First-principles data

tetragonal AgGaGeS4 (I-4, #82), strontium-on-silver substitution (Sr_Ag), in the growth limit that most favours this defect
functional: r2SCAN with HSE06 band edges
formation energy with Fermi level at valence band top (charge +1): -0.08 eV
formation energy with Fermi level at valence band top (charge -1): 4.44 eV
formation energy with Fermi level at valence band top (charge -2): 7.48 eV
formation energy with Fermi level at valence band top (charge -3): 10.34 eV

wurtzite ZnO (P63mc), -1% uniaxial strain along [11-20]
functional: HSE06
calculated band gap: 2.5 eV
measured: unstrained ZnO (P63mc): band gap 3.37 eV (powder, 10 K, photoluminescence)

rhombohedral FrRb2Ag3As2 (francium rubidium silver arsenide) (R-3m, #166), selenium-on-arsenic substitution (Se_As), 1/8 substitution
functional: HSE06
remark: doubtful: it includes the strain energy of another functional's geometry
substitution energy: 0.1 eV

Pb2TeO5 (C2/c)
functional: HSE06
electronic permittivity: 5.02
refractive index: 2.24
birefringence: 0.080
reflectance below the gap: 0.147
electronic polarisability: 16.2 Å³ per formula unit